Q: What does r2SCAN+rVV10 give for Ga3LaCaS7 (10-1) (P21)?
A: The surface energy is 0.68 J/m².

Task: estimate the r2SCAN+D3(BJ) result for germanium ditelluride (GeTe2) (P21/c) (P = 6 GPa).
Answer: longest distance from Ge to its first shell of neighbours 2.608 Å and change in volume -19.44 %

Task: estimate the r²SCAN result for AuRhBa5 (C2/c).
Answer: states at the Fermi level per eV per atom of its element (Ba 5d) 0.52, states at the Fermi level per eV per atom of its element (Rh 4d) 0.090 and states at the Fermi level per eV per atom of its element (Au 5d) 0.017

Q: What does HSE06 + SOC give for holes in the valence band of ilmenite-type magnesium metagermanate (R-3)?
A: The Seebeck coefficient at 900 K (doping 1e+18 per cm³) is 895 μV/K, the Seebeck coefficient at 900 K (doping 1e+19 per cm³) is 696 μV/K, the Seebeck coefficient at 900 K (doping 1e+20 per cm³) is 498 μV/K and the Seebeck coefficient at 900 K (doping 1e+21 per cm³) is 302 μV/K.

Q: What does r²SCAN give for raspite-type lead tungsten oxide?
A: The energy above hull is 0.0 meV/atom, the cohesive energy is 5.77 eV/atom, the density is 8.31 g/cm³ and the formation energy with spin-orbit coupling is -2.013 eV/atom.
Measurements on PbWO4 (P21/c) find a density of 8.52 g/cm³ (monoclinic). Measurements on PbWO4 (I41/a) find a formation enthalpy of -1121 kJ/mol (298 K, Kubaschewski's thermochemical tables).

Task: estimate the HSE06 result for the F_Se defect in SnCdAg2Se3S (Cm) (Wyckoff position 4b at (0.12, 0.24, 0.74)).
Answer: transition level above valence band (+1/0) 0.81 eV and transition level below conduction band (+1/0) 0.01 eV

Q: What does r²SCAN give for Au2SrP (I-4m2)?
A: The states at the Fermi level per eV per atom of its element (Sr 4d) is 0.54, the states at the Fermi level per eV per atom of its element (Au 5d) is 0.12 and the states at the Fermi level per eV per atom of its element (P 3p) is 0.49.

Q: What does r2SCAN with HSE06 band edges give for the Nb_Ti defect in TiSi2O6 (C2/c)?
A: The zero phonon line (hole capture at charge 0) is 4.23 eV, the relaxation energy (hole capture at charge 0) is 0.96 eV, the mean phonon energy (hole capture at charge 0) is 91 meV, the lower bound on the Huang Rhys factor (hole capture at charge 0) is 10.6, the classical barrier to nonradiative capture (hole capture at charge 0) is 2.78 eV and the emission peak if radiative (hole capture at charge 0) is 3.27 eV.

Task: estimate the r2SCAN+rVV10 result for La8As4PSe3 (R-3m).
Answer: elastic constant (C11) 130 GPa, elastic constant (C12) 39.4 GPa, elastic constant (C13) 55.2 GPa, elastic constant (C33) 112 GPa, elastic constant (C44) 61.2 GPa and elastic constant (C14) -22.7 GPa

Task: estimate the HSE06 result for a 2D form of PbFAt (P4/nmm) (2 ML).
Answer: calculated band gap 2.47 eV

Task: estimate the r²SCAN result for Ni2CaSi (Pmmn).
Answer: lowest optical phonon at the zone centre (negative if imaginary) 96.09 cm⁻¹

Q: What does HSE06 give for BiAgBa2 (P4/mmm)?
A: The calculated band gap with spin-orbit coupling is 0.00 eV.